First-principles data

We ran r2SCAN+U+rVV10 on F32 Ge7 Tc1 Ti4 (Pm, no. 6) (remark: the magnetic order is undecided) and found that its net spin moment is 0.11 μB/atom. When orthorhombic BaSi$_2$O$_5$ (100)/orthorhombic GaO$_2$H (100) is calculated with r2SCAN+rVV10, the ideal work of separation (W$_{sep}$) is 0.36 J/m², the d$_{min}$ (film–substrate) is 2.49 Å and the dipole potential step across the interface is -1.15 eV. We ran HSE06+D3 on skippenite (Bi$_2$Se$_2$Te) (ε_[0001] = +2.4%, uniaxial) and found that its V/N is 31.5 A^3/atom. In experiments on unstrained Bi2Se2Te (R-3m), the volume is 29.43 Å³/atom (diffraction). We ran r²SCAN on Ca2 Ge4 Ir3 Ti1 (P-4m2, no. 115) and found that its electronic density of states at the Fermi level N(E$_F$) is 0.57 per eV per atom. We ran r2SCAN+rVV10 on C$_{17}$H$_{10}$N$_2$O$_4$ (P-1, no. 2) and found that its electron effective mass along the a axis is 5.5 mₑ. We ran r2SCAN+rVV10 on Ca7 N4 Pm5 Sn2 Tl2 (P2/m, no. 10) and found that its crystallographic density D$_x$ is 5.98 g/cm^3, its ΔE vs. competing phases is 12 meV/atom and its density of states at the Fermi energy is 0.38 per eV per atom. When Ga1 Mn2 Ta1 (P4/mmm, no. 123) is calculated with r2SCAN+SOC, the density of states within about 0.2 eV of the Fermi energy is 0.739 states/eV per atom, the max. atomic spin moment m$_s$ is 2.270 μ_B and the max. abs. orbital moment on a single atom is 0.038 μ_B. When pyrochlore Y$_2$Pt$_2$O$_7$ is calculated with r²SCAN, the incompressibility is 212 GPa. We ran r²SCAN on SrLaRh5As2 (P4/mmm) and found that its ΔH$_f$ is -0.75 eV per atom. We ran r2SCAN+DMFT at 600 K with a fixed double counting on ScTiVN3 (Imm2) (double counting: fixed, bands: r2scan, kelvin: 600) and found that its spectral weight on magnetic ions normalised to the total at the poorer edge of the DMFT energy gap, assigned 0 if there is no gap or a broad band sets it is 0.00 %. We ran r2SCAN+rVV10 on Bi1 Ca1 I1 Sr1 (R-3m, no. 166) and found that its exfoliation energy normalised by in-plane area is 11.2 meV Å⁻², its exfoliation energy E$_{exf}$ is 32 meV/atom and its monolayer ionization energy is 5.50 eV. When Na4 Sm1 Te8 Tm3 (R-3m, no. 166) is calculated with r2SCAN+rVV10 shifted to the HSE06 gap, the n$_o$(589 nm) is 3.06 and the refractive index along the c axis at 589 nm is 2.73.